DFT results

ZnS2 (zinc disulfide) [Pa-3, #205], interstitial H; r2SCAN, against HSE06's band edges; defect's donor level, below the conduction-band bottom: 1.82 eV; defect's acceptor level, above the valence-band top: 0.68 eV; defect's deepest level, from the nearer band edge: 0.68 eV; formation energy of interstitial H⁺ at the valence-band top: 1.05 eV
Be1 O4 Te1 [I-4, #82]; r2SCAN; formation energy: -1.5 eV per atom
O19 Ta6 U2 [Cmcm, #63]; r2SCAN+U; mean electron effective mass: 3.00 electron masses
CoTeO3 (cobalt tellurite) [Pnma, #62]; r2SCAN; shear modulus: 53 GPa; Young's modulus: 135 GPa
Ge2 Hf1 Ta1 V2 [P4mm, #99]; r2SCAN; shear modulus: 71.3 GPa; Young's modulus: 187 GPa; Poisson ratio: 0.31; density: 10.6 g/cm³; hydrostatic bulk modulus: 169 GPa; universal anisotropy index: 5.5
Al1 Ga5 Zr4 [P4/m, #83]; r2SCAN; elastic constant (C16): -6.6 GPa
Ti1 V5 [Cmmm, #65], (100) surface plane, film thickness 6.4 Å; r2SCAN; surface energy: 2.5 J/m²
Y2ZrPd5Al2 [P4/mbm]; r2SCAN; resistivity times mean free path along worst axis: 22.8 ×10⁻¹⁶ Ω m²
B2 Ca1 Rh3 [P6/mmm, #191], (21-30) surface plane; r2SCAN; work function: 3.5 eV
TaSn2S3Se3 [P3m1]; r2SCAN+rVV10 (remark: doubtful: it includes the strain energy of another functional's geometry); formation energy: -0.7 eV per atom
NaEuSiO4 [Pnma]; r2SCAN; mean Bader basin volume (Na): 8.3 Å³; mean Bader basin volume (Eu): 16.0 Å³; mean Bader basin volume (Si): 2.9 Å³; mean Bader basin volume (O): 17.0 Å³
CaCu5-type LaCo5 [P6/mmm]; revTPSS; net magnetic moment: 1.2 μB per atom [measured: saturation moment per atom = 1.41 μB (4.2 K, magnetization)]